Computed values

formula & symmetry & system & measured & method & result \\
\hline
DyIrSi3 & I4mm & electrons & - & DFT-HSE06 & Seebeck coefficient at 900 K (doping 1e+18 per cm³) 5 μV/K; Seebeck coefficient at 900 K (doping 1e+19 per cm³) 5 μV/K; Seebeck coefficient at 900 K (doping 1e+20 per cm³) 5 μV/K; Seebeck coefficient at 900 K (doping 1e+21 per cm³) 4 μV/K \\
NiCuAl4 & C2/m & - & - & HSE12s & density of states within about 0.2 eV of the Fermi level 0.318 states/eV per atom \\
NaPb2ICl4 & C2/m & - & - & r2SCAN+rVV10 & computed least direct gap 3.06 eV; computed band gap with spin-orbit coupling 2.25 eV \\
Ni8SbAs2 & C2/m & - & - & DFT-r2SCAN & interband ε2 (3 eV) 11; interband ε2 (5 eV) 7.2 \\
ScTiPbN & P63mc & - & - & MACE-MPA-0 (machine-learned potential) & volume 16.5 Å³ per atom \\
Nb2VW3Mo6 & Immm & - & - & DFT-r2SCAN & nearest neighbours (W–Mo) 2.69 Å; nearest neighbours (V–W) 2.72 Å; nearest neighbours (Nb–Mo) 2.73 Å; nearest neighbours (V–Mo) 2.73 Å \\
Sr2PtAs2 & Immm & (031) surface & - & DFT-r2SCAN & surface energy 0.69 J/m² \\
SiO2 & C2221 & - & volume 15.08 Å³/atom (diffraction) & DFT-r2SCAN & volume 14.9 Å³ per atom \\
CaICl2 & P-1 & - & - & r2SCAN+rVV10 & mean Bader charge (Ca) 1.60 e; mean Bader charge (I) 0.01 e; mean Bader charge (Cl) -0.80 e \\
zinc tungstate & C2/c & electrons & - & r2SCAN + spin-orbit coupling & Seebeck coefficient at 300 K (doping 1e+18 per cm³) -683 μV/K; Seebeck coefficient at 300 K (doping 1e+19 per cm³) -484 μV/K; Seebeck coefficient at 300 K (doping 1e+20 per cm³) -289 μV/K; Seebeck coefficient at 300 K (doping 1e+21 per cm³) -116 μV/K \\
Ta2Te3 & C2/m & 300 K & - & r2SCAN+rVV10 & median speed (heat carriers along the best direction) 1.7 km/s; median lifetime (heat carriers along the best direction) 20 ps \\
Si7C9 & P3m1 & - & - & r2SCAN+rVV10 & formation energy -0.08 eV per atom \\